formula; space group; system; measured; theory; average volume per atom [Å3/atom]
Cd2Zn3STe4; #160; -; -; optB88-vdW; 29.9
IrPtNi3Al5; #99; +1.2% (001) biaxial strain; -; DFT (r2SCAN); 12.7
LaRhSi2; Cmcm; -; -; DFT (r2SCAN); 19.3
Mn6As2Te3; #67; -; -; r²SCAN+rVV10; 24.4
SrPrCoO4; #107; -; -; DFT (r2SCAN); 12.5
Cu5O4; C2/m; -; -; r²SCAN+U; 11.2
Rb2AgYCl6; P21/c; -; -; r²SCAN+rVV10; 28.6
K2Li2ZrSe4; #12; -; -; hybrid DFT (HSE06); 24.5
Sn2ZrSe5Te; #156; -; -; rev-vdW-DF2; 26.9
MgCdSn2P2As2; #1; -; -; DFT (PBEsol); 26.3
Ge3C; #156; -; -; DFT (LDA); 16.9
tetragonal palladium sulfide; -; -; volume 17.08 Å³/atom (diffraction); r²SCAN+D4; 17.5